When Al$_{2}$Ga$_{3}$N$_{5}$ [#44] is calculated with DFT (r2SCAN), the lowest optical phonon at the zone centre (negative if imaginary) is 135.3 cm⁻¹, the mean linear thermal expansion coefficient at 300 K is 3.159 10⁻⁶/K, the mean Grüneisen parameter at 300 K is 0.775, the heat capacity at constant pressure at 300 K is 165.0 J/(mol K) and the entropy at 298.15 K is 137.0 J/(mol K).

When RuAl$_{2}$ [#139] is calculated with PET-OMAD-S (machine-learned potential), the lowest optical phonon at the zone centre (negative if imaginary) is 235.4 cm⁻¹, the mean linear thermal expansion coefficient at 300 K is 8.956 10⁻⁶/K, the thermal expansion coefficient across the c axis at 300 K is 6.363 10⁻⁶/K, the thermal expansion coefficient along the c axis at 300 K is 14.14 10⁻⁶/K, the mean Grüneisen parameter at 300 K is 1.690 and the heat capacity at constant pressure at 300 K is 65.94 J/(mol K). Experimentally, RuAl2 (orthorhombic TiSi2 type, Fddd) has a heat capacity of 62.01 J/(mol K) (ceramic, 300 K, laser flash).

We ran PET-OMAD-S (machine-learned potential) on ScInN$_{2}$ [#47] and found that its lowest optical phonon at the zone centre (negative if imaginary) is 102.8 cm⁻¹, its mean linear thermal expansion coefficient at 300 K is 10.21 10⁻⁶/K, its mean Grüneisen parameter at 300 K is 1.991, its heat capacity at constant pressure at 300 K is 82.48 J/(mol K) and its entropy at 298.15 K is 82.20 J/(mol K).

We ran DFT (r2SCAN) on Sc$_{5}$AlN$_{6}$ [#10] and found that its lowest optical phonon at the zone centre (negative if imaginary) is 171.8 cm⁻¹, its mean linear thermal expansion coefficient at 300 K is 8.260 10⁻⁶/K, its mean Grüneisen parameter at 300 K is 1.917, its heat capacity at constant pressure at 300 K is 226.4 J/(mol K) and its entropy at 298.15 K is 180.8 J/(mol K).

We ran DFT (PBEsol) on ScZrNi$_{2}$ [#225] and found that its lowest optical phonon at the zone centre (negative if imaginary) is 69.32 cm⁻¹, its mean linear thermal expansion coefficient at 300 K is 14.48 10⁻⁶/K, its mean Grüneisen parameter at 300 K is 2.246, its heat capacity at constant pressure at 300 K is 101.00 J/(mol K) and its entropy at 298.15 K is 159.28 J/(mol K).

We ran PET-OMAD-S (machine-learned potential) on BaMg$_{2}$Sb$_{2}$ [#70] and found that its lowest optical phonon at the zone centre (negative if imaginary) is 43.39 cm⁻¹, its mean linear thermal expansion coefficient at 300 K is 13.47 10⁻⁶/K, its mean Grüneisen parameter at 300 K is 1.149, its heat capacity at constant pressure at 300 K is 120.60 J/(mol K) and its entropy at 298.15 K is 206.70 J/(mol K).

We ran PET-OMAD-S (machine-learned potential) on Ga$_{3}$AlP$_{2}$N$_{2}$ [#35] and found that its lowest optical phonon at the zone centre (negative if imaginary) is 122.5 cm⁻¹, its mean linear thermal expansion coefficient at 300 K is 5.115 10⁻⁶/K, its mean Grüneisen parameter at 300 K is 0.817, its heat capacity at constant pressure at 300 K is 161.12 J/(mol K) and its entropy at 298.15 K is 168.16 J/(mol K).

We ran DFT (r2SCAN) on A15 V$_{3}$Ni and found that its lowest optical phonon at the zone centre (negative if imaginary) is 144.0 cm⁻¹, its mean linear thermal expansion coefficient at 300 K is 7.159 10⁻⁶/K, its mean Grüneisen parameter at 300 K is 1.472, its heat capacity at constant pressure at 300 K is 95.44 J/(mol K) and its entropy at 298.15 K is 108.12 J/(mol K).

We ran DFT (PBEsol) on GeSi$_{2}$ [#119] and found that its lowest optical phonon at the zone centre (negative if imaginary) is 97.70 cm⁻¹, its mean linear thermal expansion coefficient at 300 K is 3.545 10⁻⁶/K, its mean Grüneisen parameter at 300 K is 0.541, its heat capacity at constant pressure at 300 K is 63.24 J/(mol K) and its entropy at 298.15 K is 70.86 J/(mol K).

We ran DFT (PBEsol) on CuO [P42/mmc] and found that its lowest optical phonon at the zone centre (negative if imaginary) is 174.1 cm⁻¹, its mean linear thermal expansion coefficient at 300 K is 3.701 10⁻⁶/K, its mean Grüneisen parameter at 300 K is 0.541, its heat capacity at constant pressure at 300 K is 41.36 J/(mol K) and its entropy at 298.15 K is 45.14 J/(mol K). Experimentally, CuO (C2/c) has a linear thermal expansion coefficient of 9.3 10⁻⁶/K (293 to 873 K), a heat capacity of 42.24 J/(mol K) (298.15 K) and a standard entropy of 42.6 J/(mol K) (298 K).

We ran PET-OMAD-S (machine-learned potential) on Sc$_{2}$RuNi [#225] and found that its lowest optical phonon at the zone centre (negative if imaginary) is 163.1 cm⁻¹, its mean linear thermal expansion coefficient at 300 K is 10.20 10⁻⁶/K, its mean Grüneisen parameter at 300 K is 1.573, its heat capacity at constant pressure at 300 K is 94.44 J/(mol K) and its entropy at 298.15 K is 121.64 J/(mol K).

We ran PET-OMAD-S (machine-learned potential) on antiperovskite Cr$_{3}$GaN and found that its lowest optical phonon at the zone centre (negative if imaginary) is 100.0 cm⁻¹, its mean linear thermal expansion coefficient at 300 K is 5.833 10⁻⁶/K, its mean Grüneisen parameter at 300 K is 1.326, its heat capacity at constant pressure at 300 K is 102.95 J/(mol K) and its entropy at 298.15 K is 119.70 J/(mol K).

When IrGa [#62] is calculated with DFT (PBEsol), the lowest optical phonon at the zone centre (negative if imaginary) is 71.98 cm⁻¹, the mean linear thermal expansion coefficient at 300 K is 8.646 10⁻⁶/K, the mean Grüneisen parameter at 300 K is 2.030, the heat capacity at constant pressure at 300 K is 48.74 J/(mol K) and the entropy at 298.15 K is 70.14 J/(mol K).

We ran PET-OMAD-S (machine-learned potential) on Sc$_{5}$YN$_{6}$ [#10] and found that its lowest optical phonon at the zone centre (negative if imaginary) is 164.0 cm⁻¹, its mean linear thermal expansion coefficient at 300 K is 8.070 10⁻⁶/K, its mean Grüneisen parameter at 300 K is 1.712, its heat capacity at constant pressure at 300 K is 233.5 J/(mol K) and its entropy at 298.15 K is 196.9 J/(mol K).

When Zr$_{4}$CN$_{3}$ [#65] is calculated with PET-OMAD-S (machine-learned potential), the lowest optical phonon at the zone centre (negative if imaginary) is 157.2 cm⁻¹, the mean linear thermal expansion coefficient at 300 K is 6.218 10⁻⁶/K, the mean Grüneisen parameter at 300 K is 1.632, the heat capacity at constant pressure at 300 K is 156.16 J/(mol K) and the entropy at 298.15 K is 145.52 J/(mol K).

We ran DFT (r2SCAN) on CaWO$_{4}$ [#13] and found that its lowest optical phonon at the zone centre (negative if imaginary) is 83.07 cm⁻¹, its mean linear thermal expansion coefficient at 300 K is 11.25 10⁻⁶/K, its mean Grüneisen parameter at 300 K is 0.941, its heat capacity at constant pressure at 300 K is 112.74 J/(mol K) and its entropy at 298.15 K is 118.92 J/(mol K). Experimentally, CaWO4 (I41/a) has a standard entropy of 126.4 J/(mol K) (single crystal, 298 K). Experimentally, CaWO4 (scheelite, I41/a) has a linear thermal expansion coefficient of 14.1 10⁻⁶/K (polycrystal, 298 to 1123 K, dilatometry). Experimentally, CaWO4 (tetragonal, I41/a) has a Grüneisen parameter of 1.13 (295 K, Hill average of single-crystal elastic constants) and a heat capacity of 113.3 J/(mol K) (293 K).

We ran PET-OMAD-S (machine-learned potential) on MgSO4 [Cmcm] (at 7.5 GPa) and found that its lowest optical phonon at the zone centre (negative if imaginary) is 150.4 cm⁻¹, its mean linear thermal expansion coefficient at 300 K is 6.083 10⁻⁶/K, its mean Grüneisen parameter at 300 K is 0.739, its heat capacity at constant pressure at 300 K is 93.54 J/(mol K) and its entropy at 298.15 K is 81.48 J/(mol K). Measurements on MgSO4 (Cmcm) at ambient pressure find a linear thermal expansion coefficient of 12.5 10⁻⁶/K (300 K, neutron powder diffraction). Measurements on MgSO4 (orthorhombic) at ambient pressure find a standard entropy of 91.6 J/(mol K) (298 K). Measurements on MgSO4 (phase not stated) at ambient pressure find a heat capacity of 96.2 J/(mol K) (298 K).

When RbI [#194] is calculated with DFT (PBEsol), the lowest optical phonon at the zone centre (negative if imaginary) is 47.63 cm⁻¹, the mean linear thermal expansion coefficient at 300 K is 41.73 10⁻⁶/K, the thermal expansion coefficient across the c axis at 300 K is 42.06 10⁻⁶/K, the thermal expansion coefficient along the c axis at 300 K is 41.06 10⁻⁶/K, the mean Grüneisen parameter at 300 K is 1.609 and the heat capacity at constant pressure at 300 K is 52.54 J/(mol K). In experiments on RbI (Fm-3m), the linear thermal expansion coefficient is 43.1 10⁻⁶/K (298 K), the Grüneisen parameter is 1.5 (expansion) and the heat capacity is 53.2 J/(mol K) (298.15 K, evaluated compilation). In experiments on RbI (NaCl structure, Fm-3m), the linear thermal expansion coefficient is 39.7 10⁻⁶/K (298 K, X-ray camera). In experiments on RbI (NaCl type, Fm-3m), the linear thermal expansion coefficient is 43 10⁻⁶/K.

We ran DFT (PBEsol) on Cd2MgS2Te [P3m1] and found that its lowest optical phonon at the zone centre (negative if imaginary) is 32.10 cm⁻¹, its mean linear thermal expansion coefficient at 300 K is 4.010 10⁻⁶/K, its mean Grüneisen parameter at 300 K is 0.423, its heat capacity at constant pressure at 300 K is 140.34 J/(mol K) and its entropy at 298.15 K is 223.68 J/(mol K).

We ran DFT (PBEsol) on TiNb [#227] and found that its lowest optical phonon at the zone centre (negative if imaginary) is 107.5 cm⁻¹, its mean linear thermal expansion coefficient at 300 K is 9.659 10⁻⁶/K, its mean Grüneisen parameter at 300 K is 1.733, its heat capacity at constant pressure at 300 K is 51.22 J/(mol K) and its entropy at 298.15 K is 76.88 J/(mol K).

We ran PET-OMAD-S (machine-learned potential) on Co2WAl [P4/mmm] and found that its lowest optical phonon at the zone centre (negative if imaginary) is 145.7 cm⁻¹, its mean linear thermal expansion coefficient at 300 K is 8.307 10⁻⁶/K, its mean Grüneisen parameter at 300 K is 1.812, its heat capacity at constant pressure at 300 K is 90.44 J/(mol K) and its entropy at 298.15 K is 103.68 J/(mol K).

When ScAsSe3 [P21/m] is calculated with PET-OMAD-S (machine-learned potential), the lowest optical phonon at the zone centre (negative if imaginary) is 50.64 cm⁻¹, the mean linear thermal expansion coefficient at 300 K is 12.32 10⁻⁶/K, the mean Grüneisen parameter at 300 K is 0.796, the heat capacity at constant pressure at 300 K is 120.50 J/(mol K) and the entropy at 298.15 K is 192.90 J/(mol K).

When ZrTiHf2O8 [Immm] is calculated with DFT (r2SCAN), the lowest optical phonon at the zone centre (negative if imaginary) is 65.01 cm⁻¹, the mean linear thermal expansion coefficient at 300 K is 4.279 10⁻⁶/K, the mean Grüneisen parameter at 300 K is 1.092, the heat capacity at constant pressure at 300 K is 229.2 J/(mol K) and the entropy at 298.15 K is 226.8 J/(mol K).

We ran DFT (r2SCAN) on SnSi$_{4}$C$_{5}$ [#44] and found that its lowest optical phonon at the zone centre (negative if imaginary) is 158.3 cm⁻¹, its mean linear thermal expansion coefficient at 300 K is 2.622 10⁻⁶/K, its mean Grüneisen parameter at 300 K is 0.760, its heat capacity at constant pressure at 300 K is 145.1 J/(mol K) and its entropy at 298.15 K is 105.8 J/(mol K).